[MACE-MPA-0 (machine-learned potential)] intermetallic TiCo2Ni in #65: cell volume per atom = 11.8 Å^3/atom
[DFT (PBEsol)] intermetallic YNiAg in #63: speed of sound (longitudinal, polycrystalline) = 4.327 km s⁻¹, S-wave velocity of the polycrystalline material = 2.051 km s⁻¹, Debye temperature (elastic) = 261.4 K
[hybrid DFT (HSE06)] Sr2Al2Ge3 in C2/m: theoretical VBM–CBM gap = 0.00 eV
[DFT (LDA)] B2 AlRu: theoretical VBM–CBM gap = 0.00 eV; vs experiment: band gap 0 eV (metallic, no gap)
[mTASK] KNiO6I in P312, +2.4% uniaxial strain along [0001]: theoretical minimum direct band gap = 2.092 eV
[r2SCAN+rVV10] amorphous Hf85Ta9Si6 oxide (remark: a learned potential made the glass; this method failed its lab check; its conductivities tend to be low): Allen–Feldman κ at 600 K = 1.00 W m⁻¹ K⁻¹
[DFT (PBEsol)] Rh3Ag2Sb (rhodium silver antimonide) in #164, +2.4% biaxial strain parallel to (0001): minimum optical phonon frequency ω_min at the Γ point (imaginary modes negative) = 73.94 cm-1
[r2SCAN+rVV10] fcc Cu(111) on B2 YAg(111): work of separation (WoS) = 2.61 J/m2, smallest cross-interface atomic separation = 2.57 angstrom, contact potential difference Φ(Cu) − Φ(YAg) = 1.49 eV
[DFT (r2SCAN)] TlGdSe2O8 in #164: effective mass of conduction electrons within the a–b plane = 0.97 mₑ, m_e* along c = 2.2 mₑ
[DFT (r2SCAN)] intermetallic YNi4Al in #65: temperature coefficient of resistivity at 300 K = 0.37 % per K, resistivity ρ at T = 77 K = 1.8 micro-ohm cm, resistivity of a 8 nm nanowire along the most favorable of the three axes at 300 K = 28 micro-ohm cm, electronic mean free path λ at T = 300 K weighted by contribution to the current = 11 nm, Drude relaxation time at 300 K = 24 fs, κ_e (Wiedemann–Franz, 300 K) = 56 W m⁻¹ K⁻¹
[r2SCAN+rVV10] CuRe2O8 (copper rhenium oxide) in #2: μ_0M_s = 0.070 T; vs experiment: CuRe2O8 (C2/m): saturation moment per atom 0.09091 μB (powder, 2 K, VSM M-H curve to 9 T)
[r2SCAN+U] CaMnTeO6 in P-31c: number of electrons in occupied 3d states per Mn atom = 4.8, VBM-referenced center of mass of the occupied Mn 3d partial DOS = -3.42 eV, number of electrons in occupied 5s states per Te atom = 0.7, VBM-referenced center of mass of the occupied Te 5s partial DOS = -8.92 eV, number of electrons in occupied 5p states per Te atom = 1.2, VBM-referenced center of mass of the occupied Te 5p partial DOS = -5.04 eV
[r2SCAN+rVV10 with HSE06 band edges] HgCd2Se2S in Cmc21, Ni on Cd's site: emission bandwidth at 300 K for electron capture by a center of charge +1 = 0.27 eV
[DFT (PBEsol)] IrPt4Al5 in P4/m: minimum optical phonon frequency ω_min at the Γ point (imaginary modes negative) = 18.76 cm-1
[DFT (r2SCAN)] YSc3Se6 in P21/m: bulk modulus = 60 GPa
[DFT (r2SCAN)] LiBaB9O15 in R3c: energy above the hull (EAH) = 0.0 meV atom⁻¹, crystal binding energy relative to isolated atoms = 6.63 eV/atom, crystallographic density D_x = 2.68 g/cm3
[DFT (r2SCAN)] intermetallic WRu6Al5 (021) surface in #65, outermost layer Ru, subsurface Al, Ru, Al, Ru, Al, Ru and W: E_vac − E_F = 4.51 eV
[r2SCAN+rVV10] C4H6ClLiN2 in #29: number of electrons in occupied 3p states per Cl atom = 5.8, VBM-referenced center of mass of the occupied Cl 3p partial DOS = -0.64 eV
[r2SCAN+D3(BJ)-ATM] AlIn4PAs4 in #119: formation energy per atom = -0.41 eV/atom
[r2SCAN+rVV10] MnUTe3 in Cmcm: Mn–Te nearest-neighbor distance = 2.76 angstrom, U–Te nearest-neighbor distance = 3.11 angstrom
[HSE06+D3(BJ)] TiS2 (titanium sulfide) in #12: theoretical VBM–CBM gap = 1.05 eV; vs experiment: TiS2 (CdI2 type, P-3m1): band gap 0.3 eV (single crystal)
[hybrid DFT (HSE06)] Tl3Ge2Cl7 in #139: theoretical VBM–CBM gap = 1.70 eV
[DFT (r2SCAN)] HfZr5Pd6 in C2/m: formation energy per atom = -0.63 eV/atom
[DFT (r2SCAN)] intermetallic Pd2Au3 in #63: crystallographic density D_x = 16.19 g/cm3, formation energy with respect to competing phases = 12 meV atom⁻¹, crystal binding energy relative to isolated atoms = 3.79 eV/atom, total density of states (TDOS) at E_F = 0.28 per eV per atom